First-principles data

| Formula | Space group | Case | Theory | Isotropic Migdal–Eliashberg critical temperature [K] | Anisotropic Eliashberg Tc with the r2SCAN functional (incl. SOC correction, if any) [K] | Electron-phonon interaction constant λ | ω_log (r2SCAN, with any SOC correction) [meV] | Sommerfeld coefficient γ (r2SCAN, SOC-corrected where applicable) [mJ/(mol K²)] | Clean-limit London penetration depth (r2SCAN, with any spin-orbit correction) [nm] | measured |
|---|---|---|---|---|---|---|---|---|---|---|
| W₂B | I4/m | spin-orbit: if heavy | Eliashberg theory (on r²SCAN's linear response, with PBEsol's spin-orbit correction) | 4.8 | 5.2 | 0.66 | 20.3 | 5.85 | 52 | W2B (I4/mcm): superconducting temperature 3.1 K; W2B (I4/mcm): Sommerfeld coefficient 5.19 mJ/(mol K²) |
| pyrite IrTe₂ | - | spin-orbit: if heavy | Eliashberg theory (on r²SCAN's linear response, with PBEsol's spin-orbit correction) | 9.6 | 10.3 | 1.27 | 9.5 | 13.13 | 88 | IrTe2 (C2/m): Sommerfeld coefficient 1.8 mJ/(mol K²) (at low temperatures, from the heat capacity, on a polycrystal) |